We ran harmonic phonons (r²SCAN+U, with PBEsol+U's Born charges) on monoclinic Li2Ni2TiO5 (C2, No. 5) and found that its phonon entropy at 298 K calculated with r²SCAN+U is 164 J/(mol K), its wavenumber of the softest cell-doubling mode from r²SCAN+U (negative when imaginary) is 52 cm⁻¹, its high-to-low edge ratio of the lowest vibrational band gap in r2SCAN with a Hubbard U correction (1 if no gap exists) is 1, its max. phonon frequency at q = 0 (r2SCAN+U, without NAC) is 747 cm⁻¹, its r2SCAN+U most negative phonon frequency (0 if no imaginary modes) is 0 cm⁻¹ and its r2SCAN+U frequency of the lowest zone-center optical mode (imaginary reported as negative) is 102 cm⁻¹.

We ran PET-OMAD-S (machine-learned potential) on TiNiSi (F-43m) and found that its minimum optical phonon frequency ω_min at the Γ point (imaginary modes negative) is 302.6 cm⁻¹, its orientation-averaged linear thermal expansion coefficient α_L(300 K) is 7.501 ppm/K, its mode-averaged Grüneisen parameter at T = 300 K is 1.368, its C_P(T = 300 K) is 65.43 J/(mol K) and its standard entropy at 298.15 K is 65.28 J/(mol K).

We ran PET-OMAD-S (machine-learned potential) on rhombohedral RbBiS2 (R-3m, No. 166) and found that its standard entropy at 298.15 K is 163.32 J/(mol K).

When NbRu2Al (Fm-3m) (at 6 GPa) is calculated with PBEsol, the minimum optical phonon frequency ω_min at the Γ point (imaginary modes negative) is 215.1 cm⁻¹, the orientation-averaged linear thermal expansion coefficient α_L(300 K) is 5.394 ppm/K, the mode-averaged Grüneisen parameter at T = 300 K is 1.686, the C_P(T = 300 K) is 90.44 J/(mol K) and the standard entropy at 298.15 K is 99.64 J/(mol K).

When monoclinic HfZrN3 (C2/m, No. 12) is calculated with PBEsol, quasi-harmonic to first order, at constant pressure, the heat capacity at constant pressure at 300 K by PBEsol is 95.0 J/(mol K).

When monoclinic NaLuO2 (C2/m, No. 12) is calculated with a learned potential, harmonic, at constant volume, on a structure that the potential relaxed and DFT didn't, the harmonic heat capacity at 298 K by a learned potential is 82.8 J/(mol K).

When trigonal GaAlP2 (P3m1, No. 156) is calculated with PET-OMAD-S (machine-learned potential), the standard entropy at 298.15 K is 98.52 J/(mol K).

Experimentally, HfN (Fm-3m) has a linear thermal expansion coefficient of 6.9 10⁻⁶/K (cubic B1, 273 to 1273 K), a heat capacity of 40.4 J/(mol K) and a standard entropy of 45.66 J/(mol K) (298 K). When B1 HfN is calculated with PET-OMAD-S (machine-learned potential), the orientation-averaged linear thermal expansion coefficient α_L(300 K) is 5.426 ppm/K, the mode-averaged Grüneisen parameter at T = 300 K is 1.503, the C_P(T = 300 K) is 39.40 J/(mol K) and the standard entropy at 298.15 K is 44.52 J/(mol K).

When trigonal In3P2As (P3m1, No. 156) is calculated with PBEsol, the standard entropy at 298.15 K is 208.08 J/(mol K).

When tetragonal AgLi (I4_1/amd, No. 141) is calculated with PET-OMAD-S (machine-learned potential), the minimum optical phonon frequency ω_min at the Γ point (imaginary modes negative) is 114.4 cm⁻¹, the orientation-averaged linear thermal expansion coefficient α_L(300 K) is 45.23 ppm/K, the mode-averaged Grüneisen parameter at T = 300 K is 2.827, the C_P(T = 300 K) is 50.48 J/(mol K) and the standard entropy at 298.15 K is 64.22 J/(mol K).

Measurements on NbAs (Weyl semimetal phase, I41md) at ambient pressure find a heat capacity of 46.08 J/(mol K) (single crystal, 300 K, thermal relaxation calorimetry). We ran PET-OMAD-S (machine-learned potential) on tetragonal NbAs (I4_1md, No. 109) (under 10 GPa pressure) and found that its minimum optical phonon frequency ω_min at the Γ point (imaginary modes negative) is 150.8 cm⁻¹, its orientation-averaged linear thermal expansion coefficient α_L(300 K) is 6.674 ppm/K, its mode-averaged Grüneisen parameter at T = 300 K is 1.724, its C_P(T = 300 K) is 45.72 J/(mol K) and its standard entropy at 298.15 K is 52.92 J/(mol K).

When vacancy-ordered double perovskite Cs2TeI6 (temperature: 300) is calculated with PET-OMAD, anharmonic (SCPH), at 300 K (on a structure that the potential relaxed and DFT didn't), the MLIP-based SCPH volume V at T = 300 K is 45.26 Å³ per atom and the MLP-based SCPH phonon entropy S_ph at 300 K is 542.7 J/(mol K).

We ran PBEsol, harmonic on NaLuF4 (I41/amd) and found that its top-to-bottom frequency ratio of the lowest-lying gap in the PBEsol phonon spectrum (1 when there is no gap) is 1, its E_ZPE from PBEsol phonons is 45.2 meV atom⁻¹, its vibrational contribution to the entropy at T = 298 K from DFT-PBEsol is 153.6 J/(mol K) and its harmonic lattice specific heat at 298 K computed with the PBEsol functional is 131.4 J/(mol K).

We ran PBEsol, harmonic, at constant volume on rhombohedral RbLaS2 (R-3m, No. 166) and found that its harmonic lattice specific heat at 298 K computed with the PBEsol functional is 95.2 J/(mol K).

When Mg5Cd (P-62m) is calculated with PET-OMAD-S (machine-learned potential), the orientation-averaged linear thermal expansion coefficient α_L(300 K) is 26.18 ppm/K, the mode-averaged Grüneisen parameter at T = 300 K is 1.686, the C_P(T = 300 K) is 147.24 J/(mol K) and the standard entropy at 298.15 K is 206.34 J/(mol K).

When ScAl3 (Pm-3m) is measured, the linear thermal expansion coefficient is 16 10⁻⁶/K (polycrystal, 298 to 1173 K, push-rod dilatometry). When L12 ScAl3 (Pm-3m, No. 221) is calculated with PET-OMAD-S (machine-learned potential), the minimum optical phonon frequency ω_min at the Γ point (imaginary modes negative) is 227.3 cm⁻¹, the orientation-averaged linear thermal expansion coefficient α_L(300 K) is 14.97 ppm/K, the mode-averaged Grüneisen parameter at T = 300 K is 1.692, the C_P(T = 300 K) is 91.32 J/(mol K) and the standard entropy at 298.15 K is 95.80 J/(mol K).